r2SCAN+U run on Ni6MnO8 [Cm] finished: largest atomic moment = 2.65 μB, magnetisation = 0.24 T, lead of parallel spins over the best other order = -70 meV per magnetic atom
r2SCAN meta-GGA run on Rh2TiSn [Fm-3m] finished: largest atomic moment = 0.35 μB, magnetisation = 0.18 T, size of the spin polarisation at Fermi level = 2 %, lead of parallel spins over the best other order = 3 meV per magnetic atom
r2SCAN meta-GGA run on UMn3B2 [P6/mmm] finished: largest atomic moment = 2.26 μB, magnetisation = 0.62 T, size of the spin polarisation at Fermi level = 49 %
r2SCAN meta-GGA run on La3Co4Ge4 [I4/mmm] finished: largest atomic moment = 1.26 μB, magnetisation = 0.00 T, size of the spin polarisation at Fermi level = 0.0 %, lead of parallel spins over the best other order = -27 meV per magnetic atom
r2SCAN meta-GGA run on Cs2FeO3 [C2/c] finished: largest atomic moment = 2.90 μB, magnetisation = 0.00 T, lead of parallel spins over the best other order = -103 meV per magnetic atom
GGA-PBE run on UIrSi [Pnma] finished: largest atomic moment = 1.04 μB, magnetisation = 0.00 T, size of the spin polarisation at Fermi level = 0.0 %, lead of parallel spins over the best other order = -7 meV per magnetic atom
r2SCAN+U run on Ba3Co2O6 [I4/mmm] finished: largest atomic moment = 2.72 μB, magnetisation = 0.00 T, lead of parallel spins over the best other order = -184 meV per magnetic atom
r2SCAN+rVV10 run on KCo2Se2 [I4/mmm] (remark: the magnetic order is undecided) finished: largest atomic moment = 2.21 μB, magnetisation = 0.00 T, size of the spin polarisation at Fermi level = 0.0 %, lead of parallel spins over the best other order = -2 meV per magnetic atom [measured: ordered moment = 0.72 μB (single crystal, for Co, SQUID-VSM magnetisation)]
r2SCAN meta-GGA run on GeRuO4 [I4_1md] finished: largest atomic moment = 0.98 μB, magnetisation = 0.00 T
r2SCAN+U run on cubic perovskite SrCoO3 [Pm-3m] finished: largest atomic moment = 2.46 μB, magnetisation = 0.61 T, size of the spin polarisation at Fermi level = 1 % [measured: ordered moment = 2.1 μB (cubic perovskite, polycrystal, for Co, electrochemical synthesis), saturation moment per atom = 0.5 μB (cubic perovskite)]
r2SCAN meta-GGA run on VCoAs [Pnma] finished: largest atomic moment = 1.70 μB, magnetisation = 0.00 T
GGA-PBE run on KMnFeF6 [F-43m] finished: largest atomic moment = 3.96 μB, magnetisation = 0.00 T, lead of parallel spins over the best other order = -221 meV per magnetic atom